Within PBEsol+DMFT, CsFeI3 (#12) is found to have a theoretical bandgap of 1.75 eV.
Within r2SCAN+U, CaFe3F9 (P21/m) is found to have a NN Fe–F separation of 1.90 angstrom and a NN Ca–F separation of 2.29 angstrom.
When ZnF2 (P42/mnm) is measured, the bulk modulus is 105.2 GPa (adiabatic). When ZnF2 (rutile, P42/mnm) is measured, the shear modulus is 39.33 GPa (298 K, Hill average of single-crystal constants, ultrasonic pulse) and the Poisson's ratio is 0.334 (296 K, Hill average from single-crystal elastic constants, ultrasonic pulse). When ZnF2 (tetragonal, P42/mnm) is measured, the density is 4.9 g/cm³. Within r2SCAN meta-GGA, alpha-PbO2-type zinc fluoride is found to have a shear modulus of 35.6 GPa, a modulus of elasticity of 96.5 GPa, a Poisson coefficient of 0.35, a theoretical density of 5.05 g/cm3, an inverse volume compressibility of 110 GPa and a universal anisotropic index of 0.41.
BaAg6Sb2 (#123) was studied in r2SCAN meta-GGA, where its partial DOS of Ba 5d states at EF per eV and Ba atom equals 0.21, its partial DOS of Ag 4d states at EF per eV and Ag atom equals 0.040, its partial DOS of Sb 5s states at EF per eV and Sb atom equals 0.025 and its partial DOS of Sb 5p states at EF per eV and Sb atom equals 0.44.
The B_{Si} defect in Ru3Al2Si3 (#2) (2i site, fractional coordinates 0.27, 0.03, 0.52, growth regime where this defect forms most readily) was studied in r2SCAN with HSE06 band edges, where its E_form (EF at midgap) equals 0.34 eV.
Within r2SCAN meta-GGA, ordered LaIn0.8Ga0.2 (#123) is found to have a bulk modulus B0 of 52 GPa.
As measured, Mo2S3 (P21/m) has a density of 5.91 g/cm³ (monoclinic). molybdenum sesquisulfide (#11) was studied in r2SCAN meta-GGA, where its shear modulus equals 65.4 GPa, its modulus of elasticity equals 162 GPa, its Poisson coefficient equals 0.24, its theoretical density equals 5.73 g/cm3, its inverse volume compressibility equals 103 GPa and its universal anisotropic index equals 0.39.
La3AuGe3 (#44) was studied in r2SCAN meta-GGA, where its largest sphere-integrated spin magnetic moment equals 0.18 Bohr magnetons.
InGa5NPAs4 (#25) was studied in MACE-MPA-0 (machine-learned potential), where its volume per atom equals 21.7 Å^3/atom.
RuPd2NiGe2 (#115) (+1.5% [001] uniaxial strain, lateral dimensions fixed) was studied in PET-OMat-S (machine-learned potential), where its minimum optical phonon frequency ω_min at the Γ point (imaginary modes negative) equals 64.82 cm^-1.
HfNb3 (Cmcm) was studied in r2SCAN meta-GGA, where its real part of the dielectric constant at a wavelength of 633 nm equals -8.6 and its imaginary part of the dielectric function at 633 nm equals 14.
Within r2SCAN shifted to the HSE06 gap, RbZn4As3 (P4/mmm) is found to have a zero-frequency electronic refractive index of 3.18, an electronic contribution to the dielectric constant of 10.1, a refractive index at a wavelength of 589 nm of 3.76, a long-wavelength refractive-index anisotropy of 0.116, a birefringence at a wavelength of 589 nm of 0.173 and a lowest photon energy with direct absorption coefficient α_dir ≥ 1 μm⁻¹ of 1.73 eV.
Within AM05, ordered K0.5Na0.5Mg0.75Zn0.25P (#42) is found to have a formation enthalpy of -0.53 eV atom⁻¹.
In2Ga4O9 (C2/m) was studied in an optimally tuned hybrid (PBE-based), where its short-range HFX fraction αSR (tuned) equals 27.8 % and its Wannier function spread (tuning orbital) equals 0.92 Å².
Within HSE06+SOC, Bi2Te3-type In2Te3 (R-3m) is found to have an intrinsic S at 600 K of 10 μV/K.
A Sn_{Hf}-Ti_{Hf} pair in baddeleyite-type hafnium oxide was studied in HSE06 hybrid DFT, where its metastable double acceptor level (-/2-) above Ev equals 4.89 eV, its metastable double acceptor level (-/2-) below Ec equals 0.80 eV, its metastable triple acceptor level (2-/3-) above Ev equals 4.40 eV and its metastable triple acceptor level (2-/3-) below Ec equals 1.29 eV.
Within r2SCAN meta-GGA, shirokshinite (K0.5Na0.5MgSi2O5F) is found to have an elastic stiffness constant C11 of 251 GPa, an elastic stiffness constant C12 of 92.7 GPa, an elastic stiffness constant C13 of 15.9 GPa, an elastic stiffness constant C22 of 257 GPa, an elastic stiffness constant C23 of 19.5 GPa and an elastic stiffness constant C33 of 68.8 GPa.
Ca3BiN (#194) (temperature: 300 K) was studied in r2SCAN+rVV10, where its phonon thermal conductivity (κph) equals 5.6 W/m·K, its lattice thermal conductivity without isotope scattering equals 5.7 W/m·K, its κ_lat (grain size 100 nm) equals 4.4 W/m·K, its lattice thermal diffusivity αL equals 3.7 mm²/s, its CV/V equals 1.51 MJ/(m³ K) and its heat-capacity-weighted anharmonic phonon linewidth as a percentage of frequency equals 1.7.
aluminum telluride (#9) was studied in derived from AMSET without the carriers' screening of phonons (r2SCAN's bands fitted to HSE06's, with spin-orbit coupling), and from the phonons' Boltzmann equation (r2SCAN), where its maximum p-type thermoelectric figure of merit at 600 K (κL scaled from 300 K) equals 0.183.
Within r2SCAN+rVV10, the (11-20) face of Nb3TeI6Br (#156) is found to have a specific surface energy of 0.56 J/m^2.
Within r2SCAN meta-GGA, Pa2O2Se (P-3m1) is found to have a principal component of the electric field gradient at the oxygen site of 0.25 ×10²¹ V/m², a η of the EFG at O of 0.04, an abs(CQ) for O of 0.154 MHz, a highest zero-field quadrupole resonance frequency of the O nuclei of 0.046 MHz, a principal component of the electric field gradient at the selenium site of 3.25 ×10²¹ V/m² and a η of the EFG at Se of 0.09.
Within r2SCAN meta-GGA, CsBiMnSe3 (Cmcm) is found to have an AFM ordering temperature (TN) of 32 K, a mean-field ordering temperature of 153 K, a Curie–Weiss θ of -187 K, a magnon band width of 17 meV and a spin-wave velocity along the fastest direction of 11 km s⁻¹.
C18H18N8NiO2 (#2) was studied in r2SCAN+rVV10, where its number of electrons in occupied 3d states per Ni atom equals 8.3, its mean energy of the filled nickel 3d states measured from the valence band edge equals -1.58 eV, its number of electrons in occupied 2p states per C atom equals 2.7, its mean energy of the filled carbon 2p states measured from the valence band edge equals -5.44 eV, its number of electrons in occupied 2p states per O atom equals 4.8 and its mean energy of the filled oxygen 2p states measured from the valence band edge equals -4.93 eV.
Within r2SCAN+rVV10, the (100) face of olivine-type Ca2SiSe4 (terminated by Ca over 2 Se) is found to have a specific surface energy of 0.71 J/m^2.
Within r2SCAN with HSE06 band edges, the Mg_{Al} defect in YAM (#14) (4e position (0.09, 0.68, 0.38), grown under conditions most conducive to this defect) is found to have an E_form (EF at midgap) of 0.34 eV.
Within r2SCAN+rVV10, NbTe4(100) on top of CrSb(10-11) is found to have a separation work of 1.24 J/m^2, a shortest nearest-neighbor distance across the interface of 2.53 angstrom and a Φ(NbTe4) − Φ(CrSb) of 1.19 eV.
Within r2SCAN+rVV10, Tl3AtBr2 (#71) is found to have an energy offset between the first and second valence bands of 0.62 eV.
PaVCo2H6 (#166) was studied in r2SCAN meta-GGA, where its resistivity–mean free path product along the worst axis equals 62.2 ×10⁻¹⁶ Ω m² and its charge-current spin polarization Pj equals 95 %.
As measured, Cs2HgSe2 (Pbam) has an optical gap of 3.0 eV (at an unstated temperature, by diffuse reflectance, on a powder). Cs2HgSe2 (Pbam) was studied in PBE0, where its theoretical minimum direct band gap equals 3.49 eV.
Within DFT (PBEsol), SnCd3STe3 (#156) is found to have a volume per atom of 32.9 Å^3/atom.
Within r2SCAN meta-GGA, Ti5Ir6Ga (Immm) is found to have a Fermi-level density of states g(EF) in the presence of SOC of 0.53 per eV per atom.
C12H14Br2N2PdS (#2) was studied in r2SCAN+rVV10, where its theoretical minimum direct band gap equals 2.57 eV.